AlH3 (R-3c): calculated and measured properties

Band gap. Calculations give 2.16 eV with rVV10, 4.87 eV with GW (G₀W₀@r2SCAN), 4.40 eV with PBE0, 4.36 eV with GW (G₀W₀@PBEsol), 2.82 eV with r2SCAN+D3(BJ), 1.18 eV with BLYP, 3.12 eV with r2SCAN+rVV10, 2.19 eV with LDA, 3.01 eV with r2SCAN, 4.50 eV with GW (G₀W₀@PBE), 1.85 eV with AM05, 3.91 eV with HSE06+D3, 3.50 eV with HSE06 and 3.06 eV with HSEsol. Experiment gives 3.72 eV (optical gap, powder, UV-vis diffuse reflectance absorption edge).

Formation energy. Calculations give -0.047 eV/atom with HSE06+D3, -0.037 eV/atom with PET-OMAD-S+D3(BJ) (machine-learned potential), -0.033 eV/atom with PBEsol, -0.07 eV/atom with HSEsol, -0.047 eV/atom with PBE0, 0.001 eV/atom with BEEF-vdW, with its ensemble's spread, -0.076 eV/atom with vdW-DF3-opt2, -0.04 eV/atom with HSE06, -0.068 eV/atom with r2SCAN, -0.08 eV/atom with r2SCAN+D3, -0.079 eV/atom with r2SCAN+rVV10, -0.182 eV/atom with LDA, -0.034 eV/atom with vdW-DF-cx and -0.004 eV/atom with PBE. Measurements give -12 kJ/mol, or -0.031 eV/atom (formation enthalpy, 298 K, calorimetry), -2.73 kcal/mol, or -0.0296 eV/atom (formation enthalpy, hexagonal, 298.15 K, decomposition calorimetry) and -11 kJ/mol, or -0.0285 eV/atom (formation enthalpy, 298 K, polymeric solid).

Lattice constant c. Calculations give 11.77 Å with PBEsol, 11.75 Å with r2SCAN, 11.74 Å with revTPSS, 11.74 Å with r2SCANh, 11.73 Å with SCAN, 11.72 Å with MS2, 11.69 Å with LDA, 11.68 Å with revPBE+D3, 11.75 Å with PBE0, 11.84 Å with PBE, 11.73 Å with HSE06, 11.84 Å with optB86b-vdW, 11.82 Å with optB88-vdW and 11.84 Å with rev-vdW-DF2. Measurements give 11.804 Å (α) and 11.81 Å (hexagonal).

Entropy at 300 K. Calculations give 28.14 J/(K mol AlH3) with r2SCAN, 30.91 J/(K mol AlH3) with PBEsol, 32.92 J/(K mol AlH3) with PET-OMAD-S (machine-learned potential) and 30.62 J/(K mol AlH3) with LDA. In the lab it is 30 J/(mol K) (standard entropy, single crystal, 298 K), 7.18 cal/(mol K) (standard entropy, 298 K), 30.6 J/(mol K) (standard entropy, at 298.15 K, from the low-temperature heat capacity) and 30.62 J/(mol K) (standard entropy, 298.15 K, low-temperature calorimetry).

Density. Calculations give 1.457 g/cm³ with PBE, 1.562 g/cm³ with PBEsol, 1.49 g/cm³ with r2SCAN and 1.5 g/cm³ with HSE06. In the lab it is 1.48 g/cm³, 1.477 g/cm³ (α) and 1.42 g/cm³.

Heat capacity at 300 K. Calculations give 40.08 J/(K mol AlH3) with PBEsol, 39.73 J/(K mol AlH3) with LDA, 38.19 J/(K mol AlH3) with r2SCAN and 41.2 J/(K mol AlH3) with PET-OMAD-S (machine-learned potential). Experiment gives 40.2 J/(mol K) (heat capacity, single crystal, 298 K).